First-principles data

Crystal; Symmetry; Case; Theory; Result; observed
GeB5O7F3; Cc, monoclinic; temperature: 300; PET-MAD, anharmonic (SCPH), on a structure that the potential relaxed and DFT didn't; "lowest static phonon frequency in the supercell at 300 K (SCPH, machine-learned potential) 37 cm⁻¹; static frequency of the softest cell-doubling mode at 300 K (SCPH, machine-learned potential) 37 cm⁻¹; lowest static optical phonon frequency at Γ, if that mode is polar (SCPH, ML potential, 300 K) 37 cm⁻¹; SCPH anharmonicity parameter σ at T = 300 K with quantum nuclear motion, using a machine-learning interatomic potential 0.24; vibrational contribution to the free energy at 300 K by SCPH with a machine-learned force field (MLFF) 91.9 meV atom⁻¹; dynamical stabilization temperature (SCPH, machine-learned potential) 0.0 K"; -
AlIn2N3; P-3m1, trigonal; -; PET-OMAD-S (machine-learned potential); "isotropic shear modulus μ (Hill approximation) 115.0 GPa; polycrystalline Young's modulus (Hill) 286.6 GPa; c11 349.2 GPa; c12 131.4 GPa; c13 80.98 GPa; c33 410.4 GPa"; -
AlB2-type TaB2; -; -; GGA-PBEsol; "density of states within about 0.2 eV of the Fermi energy 0.336 states/eV per atom; Fermi-surface average of vF 8.793 10⁵ m/s; isotropic shear modulus μ (Hill approximation) 215.6 GPa; polycrystalline Young's modulus (Hill) 528.2 GPa; c11 635.1 GPa; c12 142.8 GPa"; shear modulus = 228 GPa (powder), Young's modulus = 550 GPa
GeYSbTe4; -; neutral Vac_Sb defect in a sheet, 28 atoms/cell; rVV10; "vertical height h between the lowest and highest atoms 11.46 Å; mean outward displacement of first-shell atoms from the defect site 0.006 Å; maximum host-atom displacement 0.168 Å"; -
Sc2BiKSe6; Cm, monoclinic; -; HSE06+D3; "calculated smallest valence-to-conduction band separation at the same k-point 2.17 eV; density 5.23 g/cm³; E_hull (compound itself excluded from the hull) 56 meV atom⁻¹"; -
Cr2VGeB4; Pmmm, orthorhombic; -; r²SCAN; total magnetic moment per atom 0.00 μ_B/atom; -
ThTe2I2; C2/m, monoclinic; sheet, layer count 2; rVV10; energy of cleavage 0.31 J/m2; -
Zn3MgO4; P-43m, cubic; -; MS2; mh* (harmonic average over directions) 0.623 mₑ; -
CoNiAs2; P-3m1; -; r²SCAN; "density 8.07 g/cm³; E_hull (compound itself excluded from the hull) 44 meV atom⁻¹; atomization energy per atom 4.00 eV atom⁻¹; DOS(EF) 0.63 per eV per atom"; -
Ga3Cu2Ni8Mn3; Pmmm, orthorhombic; transition: Curie; PBE linear response, Monte Carlo; linear-response Curie temperature TC 441 K; -
PtBa2H2O2; I4/mmm, tetragonal; -; r²SCAN; formation energy from the elements -1.59 eV atom⁻¹; -
Hg6AuTb; Fm-3m, cubic; -; r²SCAN; average volume per atom 23.6 Å^3/atom; -
B19 IrW; -; -; GGA-PBEsol; bulk resistivity at room temperature 10.4 uOhm cm; -
Pd2CaH2; P-3m1, trigonal; -; r²SCAN; total magnetic moment per atom 0.00 μ_B/atom; -
AuYSi; P63mc, hexagonal; -; r2SCAN with spin-orbit coupling; mean spin-splitting energy ⟨ΔE⟩ at EF (r²SCAN) 25 meV; -
CdGeI; P-3m1, trigonal; -; r2SCAN+D4; total magnetic moment per atom 0.00 μ_B/atom; -